Simulation summary

Crystal & Space group & Case & experiment & Theory & Cell volume per atom [Å^3/atom] \\
\hline
Cd$_2$Mg$_2$CsP$_3$ & R$\bar{3}$m & - & - & HSE06 & 25.6 \\
C$_2$H$_5$F$_6$N$_2$Sb & P2$_1$/c & - & volume 11.39 Å³/atom (143 K, diffraction) & r2SCAN+D4 & 10.9 \\
NiCoGe$_2$Si$_2$ & R$\bar{3}$m & - & - & PET-OMat-S (machine-learned potential) & 14.1 \\
Ir$_3$La$_4$Ge & Pmm2 & - & - & r²SCAN & 24.8 \\
C$_{12}$H$_{12}$BiI$_3$N$_2$ & P$\bar{1}$ & - & - & r2SCAN+rVV10 & 14.4 \\
NH$_4$Sb(PO$_4$)F·H$_2$O & P$\bar{1}$ & - & - & r2SCAN+rVV10 & 10.1 \\
InSbSiSe$_5$ & P2$_1$/c & - & - & r2SCAN+rVV10 & 28.4 \\
Fe$_2$Mn$_2$HoSmGe$_2$C$_2$ & Cm & - & - & r²SCAN & 14.7 \\
In$_4$Zr$_2$Sc$_3$ & C2/m & - & - & r²SCAN & 22.6 \\
Mn$_4$Sc$_2$Si$_5$ & Ibam & - & - & r²SCAN & 13.9 \\
HfPd4Al3 & R-3m & -3% biaxial strain in the (0001) plane & - & r²SCAN & 15.1 \\
ordered Sn$_{0.5}$Ge$_{0.5}$S$_2$ & P$\bar{4}$2c & - & - & r²SCAN & 25.5 \\
Mg6InSn & P4/mmm & - & - & optB88-vdW & 22.5 \\
FeNaO$_2$ & R3 & - & FeNaO2 (Pna21): volume 13.60 Å³/atom (diffraction) & r²SCAN & 15.8 \\
MgO & Fm-3m & - & volume 9.44 Å³/atom (diffraction) & PET-MAD-S 1.6 (machine-learned potential) & 9.3 \\
Hf3RhSi3 & Cmcm & - & - & r²SCAN & 16.4 \\
A15 Mo3Sn & Pm-3n & -2% biaxial strain in the (001) plane & - & CHGNet 0.3.0 (machine-learned potential) & 16.6 \\
LaO & I$\bar{4}$3m & - & - & PBEsol & 25.3 \\
double perovskite Ba2YBiO6 & Fm-3m & - & volume 15.73 Å³/atom (diffraction) & r²SCAN & 15.9 \\
Mo$_3$VP$_2$ & Immm & - & - & r²SCAN & 13.7 \\
Mn0.25Ga0.75Pd2 & Pnma & random alloy & - & r²SCAN & 14.7 \\
Y$_2$MgF$_8$ & C2/m & uniaxially strained by +3% along [010] & - & r2SCAN+D3(BJ)-ATM & 13.1 \\
TaNb2Te6 & C2/m & - & - & r2SCAN+rVV10 & 26.6 \\
ZnCaSe$_2$ & Pmn2$_1$ & - & - & r2SCAN+rVV10 & 23.7 \\